Task: estimate the r2SCAN with HSE06 band edges result for a Ti-for-Ta substitution (Ti_{Ta}) in orthorhombic lanthanum tantalate (at the allowed chemical potentials that minimize its formation energy) (remark: further charges may be stable; The perfect crystal gains by a distortion that a defect or a carrier set off in another calculation, so it is probably unstable at 0 K, and these numbers are for the undistorted form).
Answer: formation energy for EF in the middle of the band gap 0.27 eV

Q: What does DFT-HSE06 give for chalcopyrite copper gallium telluride?
A: The computed widest gap in the density of states around EF is 1.386 eV and the computed E_LUMO − E_HOMO is 1.386 eV.
In experiments on it, the band gap is 1.23 eV (chalcopyrite).

Task: estimate the DFT-r2SCAN result for MgAu2Zn2Ga2 (space group C2/m).
Answer: unscreened plasma frequency 7.28 eV, Fermi velocity vF (rms) 12.7 ×10⁵ m/s, λ × ρ0 12.2 ×10⁻¹⁶ Ω m², plasma frequency along the direction where it is lowest 6.67 eV, Drude plasma energy (maximum over directions) 7.57 eV and resistivity–mean free path product along the best axis 11.3 ×10⁻¹⁶ Ω m²

Q: What does DFT-r2SCAN give for Pd₃BH (space group R3̄c, No. 167)?
A: The density is 9.68 g/cm³, the energy above the lowest-energy combination of other phases is 25 meV/atom, the cohesive energy per atom is 4.35 eV/atom and the electronic density of states at the Fermi level N(EF) is 0.26 per eV per atom.

Q: What does DFT-r2SCAN give for β-ruthenium tetraphosphide (space group P1̄, No. 2) (300 K)?
A: The κph ∥ a is 28 W/(m K), the lattice thermal conductivity κl in the b direction is 28 W/(m K) and the κL along c is 27 W/(m K).

Q: What does DFT-r2SCAN give for Ti₄ZnGeN₂ (space group P6̄m2, No. 187)?
A: The avg. Bader charge (Ti) is 1.46 e, the avg. Bader charge (Zn) is -0.95 e, the avg. Bader charge (Ge) is -1.08 e and the avg. Bader charge (N) is -1.91 e.

Task: estimate the PBE0 result for a Si–Si defect pair (Si_{Y}–Si_{Y}) in cubic yttria.
Answer: (3+/2+) defect level above the top of the valence band 0.93 eV

Task: estimate the DFT-r2SCAN result for Mg₃Au₄ (space group R3̄, No. 148).
Answer: interband ε2 at 3 eV 3.9 and interband ε2 at 5 eV 3.7

Q: What does DFT-HSE06 give for AgGa₂S₄ (space group P4̄2m, No. 111)?
A: The computed energy gap for one spin direction is 3.11 eV.

Q: What does HSE06 + spin-orbit coupling give for electrons in zinc-blende CdS (space group F-43m)?
A: The S (900 K, doping 1e+18 cm⁻³) is -415 μV K⁻¹, the S (900 K, doping 1e+19 cm⁻³) is -224 μV K⁻¹ and the S (900 K, doping 1e+20 cm⁻³) is -80 μV K⁻¹.

Task: estimate the DFT-r2SCAN result for BaCaSn₂O₆ (space group Pmn2₁, No. 31).
Answer: spontaneous polarisation 4.7 μC cm⁻², upper limit of the energy barrier to polarisation reversal 17.5 meV/atom, polar double-well depth (upper bound) 17.5 meV/atom, upper bound on the theoretical polarization switching field 91.1 MV/cm and energy of the nonpolar reference structure relative to the polar phase 17.5 meV/atom

Q: What does HSE06@PBE give for fluorite-type strontium chloride (space group Fm3̄m, No. 225)?
A: The computed direct band gap is 6.847 eV.
As measured, SrCl2 (Fm-3m) has a band gap of 7.5 eV (Cl K and L2).

Task: estimate the HSE06 + spin-orbit coupling result for MgHgSe2 (space group Pmn21).
Answer: undoped electrical conductivity over relaxation time at 900 K 0.0016 ×10¹⁸ per Ω m s

Q: What does DFT-r2SCAN give for RuAsP (space group Pmn2₁, No. 31) (300 K)?
A: The ω at 50% κph accumulation is 105 1/cm and the ω at 90% κph accumulation is 202 1/cm.

Task: estimate the DFT-r2SCAN result for the (311) facet of K₂SnH₆ (space group Fm3̄m, No. 225).
Answer: surface ionization energy 4.65 eV

Task: estimate the DFT-r2SCAN result for N on C's site next to Sn on C's site in C (space group Fd-3m).
Answer: lowest obtained energy ΔE_min at 2.52 Å defect spacing and charge +1, measured from the closest-pair configuration 1.65 eV, lowest obtained energy ΔE_min at 2.95 Å defect spacing and charge +1, measured from the closest-pair configuration 1.62 eV and lowest obtained energy ΔE_min at 3.56 Å defect spacing and charge +1, measured from the closest-pair configuration 1.63 eV

Q: What does r2SCAN+rVV10 with HSE06 band edges give for P63/mmc GaSe(0001) on Cmcm Ta3N5(001)?
A: The valence band offset (GaSe relative to Ta₃N₅) is -0.629 eV and the conduction band offset (GaSe relative to Ta₃N₅) is -1.07 eV.

Q: What does DFT-r2SCAN give for La2Ag (space group I4/mmm)?
A: The bulk modulus B is 37 GPa.

Task: estimate the DFT-r2SCAN result for PdAuS₂ (space group R3̄m, No. 166).
Answer: ρλ figure of merit along the worst transport axis 22.3 ×10⁻¹⁶ Ω m²

Q: What does DFT-r2SCAN give for Cs₃NaOs₂O₈ (space group P3̄m1, No. 164)?
A: The magnetic moment is 0.00 μB per atom.

Q: What does DFT-r2SCAN give for SmZnPO (space group R3̄m, No. 166)?
A: The m* of holes parallel to the (001) plane is 0.34 m_e and the hole effective mass along the c axis is 4.1 m_e.

Task: estimate the DFT-r2SCAN result for La₂IrAu (space group R3̄m, No. 166).
Answer: unscreened plasma frequency 3.36 eV, Fermi velocity vF (rms) 5.50 ×10⁵ m/s, λ × ρ0 26.0 ×10⁻¹⁶ Ω m², plasma frequency along the direction where it is lowest 3.17 eV, Drude plasma energy (maximum over directions) 3.71 eV and resistivity–mean free path product along the best axis 21.0 ×10⁻¹⁶ Ω m²

Q: What does r2SCAN+rVV10 give for C₁₅H₂₀Cl₂SiZr (space group P1̄, No. 2)?
A: The EFG Vzz (Zr) is 3.18 ×10²¹ V/m², the EFG asymmetry (Zr) is 0.38, the Zr NQCC (absolute value) is 13.5 MHz, the highest Zr NQR frequency is 3.95 MHz, the EFG Vzz (Si) is 2.74 ×10²¹ V/m² and the EFG asymmetry (Si) is 0.77.

Task: estimate the PET-OMat-S (machine-learned potential) result for Ni2CuGa (space group I-4m2) (remark: without LO-TO splitting).
Answer: highest-frequency Γ mode without LO–TO splitting 258 1/cm